thallium cadmium manganese chloride Tl3Cd2MnCl9 (P-3m1, no. 164)
functional: r2SCAN+U+rVV10 shifted to the HSE06 gap
photon energy hν at the 1 per micron onset of direct absorption: 4.54 eV
theoretical E_onset − Eg: 1.37 eV
photon energy hν at the 10 per micron onset of direct absorption: 5.24 eV
optical absorption coefficient for vertical transitions at a wavelength of 589 nm: 0.00 per μm
ideal PCE at 0.5 μm absorber thickness (direct transitions only): 0.1 %

Ce5PrN6 (C2/m)
functional: r²SCAN
mean atoms-in-molecules (AIM) charge on Ce: 1.78 e
mean atoms-in-molecules (AIM) charge on Pr: 1.70 e
mean atoms-in-molecules (AIM) charge on N: -1.77 e

post-aragonite barium carbonate, point defect V(Ba), optimal growth conditions for forming the defect
functional: r2SCAN with HSE06 band edges
defect formation energy of the 0 charge state for EF at the valence band edge: 3.00 eV
defect formation energy of the -1 charge state for EF at the valence band edge: 3.21 eV
defect formation energy of the -2 charge state for EF at the valence band edge: 4.91 eV

SrF2(110)/Sr2Ta2O7(010) heterojunction
functional: r2SCAN+rVV10 with HSE06 band edges
ΔEv (SrF2 relative to Sr2Ta2O7): -2.62 eV
ΔEc (SrF2 relative to Sr2Ta2O7): 2.09 eV

Cs2BaNp2S7 (I4/mmm)
functional: r2SCAN+rVV10 shifted to the HSE06 gap
RI at 589 nm (polarization ⊥ c): 2.35
refractive index along the c axis at 589 nm: 2.98

strontium bismuth oxide SrBi2O4 (I4_1, no. 80)
functional: r²SCAN
remark: signs depend on the cell's orientation
bare electronic contribution to r33: -0.78 pm/V
bare electronic contribution to r41: 0.00 pm/V
bare electronic contribution to r51: 0.19 pm/V
bare electronic contribution to r13: 0.19 pm/V

NiSi2P3 (Imm2), -1.5% uniaxial strain along [001]
functional: PBEsol
DOS near EF (about ±0.2 eV): 0.248 states/eV per atom
E_strain: 1.417 meV/atom
uniaxial stress (tension positive): -1.639 GPa

Tl3V5O14 (P31m)
functional: r²SCAN
number of electrons in occupied 2p states per O atom: 4.7
centre of gravity of the occupied O 2p states with respect to the top of the valence band: -2.55 eV

intermetallic Hf3Zr3In2 (Pmmm, no. 47)
functional: r²SCAN
N(EF) including spin-orbit coupling: 0.77 per eV per atom

nickel hafnium oxide Ni2HfO4 (P1, no. 1)
functional: r2SCAN+U
maximum local moment m_max: 1.68 μB
magnetisation μ0M: 0.21 T
E(lowest non-FM order) − E(FM): -39 meV per magnetic atom

intermetallic CrSn2 (P6_222, no. 180), +1.5% isotropic strain within the (0001) plane
functional: PBEsol
magnetic moment: 0.83 μ_B/atom

titanium gallium carbide Ti3GaC (Pmmm, no. 47)
functional: r²SCAN
Vzz at the Ga nucleus: 8.36 ×10²¹ V/m²
η of the EFG at Ga: 0.04
absolute value of the nuclear quadrupole coupling constant of gallium: 34.6 MHz
highest nuclear quadrupole resonance frequency of gallium: 17.3 MHz
Vzz at the C nucleus: -0.62 ×10²¹ V/m²
η of the EFG at C: 0.60

lead(II) iodide (Fm-3m, no. 225)
functional: r²SCAN
bulk modulus: 28 GPa
lab value: PbI2 (CdI2 type, P-3m1): bulk modulus 15.44 GPa (298 K, adiabatic, Hill average from single-crystal constants, Brillouin scattering)

tungsten sulfoselenide (P-6m2, no. 187), point defect V(S)
functional: r2SCAN+rVV10 with HSE06 band edges
(0/-1) level relative to the valence band maximum: 0.95 eV
(0/-1) level's depth below the conduction band minimum: 0.22 eV

rhodium tin phosphide Rh2SnP (P2_1/c, no. 14)
functional: r²SCAN
CIE 1976 lightness: 78
color coordinate a*: -2
CIELAB b* (+ yellow, − blue): 4
C*: 4

calcium palladium zinc silicide Ca2PdZn4Si3 (P-4m2, no. 115)
functional: r²SCAN
plasma energy: 4.25 eV
Fermi velocity vF (rms): 6.44 ×10⁵ m/s
ρ0 × λ: 19.3 ×10⁻¹⁶ Ω m²
min. plasma freq.: 2.92 eV
ωp,max: 4.77 eV
ρλ product along the best axis: 15.3 ×10⁻¹⁶ Ω m²

cubic double perovskite barium magnesium rhenium oxide
functional: r²SCAN
mean-field estimate of the ordering temperature: 323 K
Weiss temperature: 323 K
bandwidth of the spin-wave dispersion: 241 meV
lab value: Curie-Weiss temperature -14 K

film of tetragonal ZrO2(101) on Rh(111)
functional: r2SCAN+rVV10
remark: it rests on a soft mode; this method missed its lab check
film's static dielectric constant along the surface normal: 47.3

intermetallic La2IrPdCu (P4/nmm, no. 129)
functional: r²SCAN
N(EF) including spin-orbit coupling: 0.36 per eV per atom

clinopyroxene zinc metasilicate (C2/c, no. 15), (010)-oriented surface, Zn (out of ZnO2) termination above 2 O (out of ZnO2) and Zn
functional: r²SCAN
surface formation energy: 0.83 J m⁻²

As2 Cd1 Ge1 K1 (P-1, no. 2)
functional: r2SCAN+rVV10
density of states effective mass for electrons: 0.64 m₀
Nc at 300 K: 1.3e+19 per cm³
gap to the next-higher conduction band: 0.38 eV
effective hole mass: 0.90 m₀
hole DOS mass mdh: 2.5 m₀
valence band effective density of states Nv at 300 K: 9.8e+19 per cm³

barium bismuth indium selenide Ba2BiInSe5 (Cmc2_1, no. 36), (010)-oriented surface, Se termination above Se, from the bulk band edges
functional: r2SCAN+rVV10
surface EA: 4.53 eV

potassium thallium neodymium iodide KTl2NdI6 (R3, no. 146)
functional: r2SCAN+rVV10
E_f: -1.25 eV/atom

WZnAl2 (I4/mmm)
functional: PBEsol
V/N: 14.5 Å³ per atom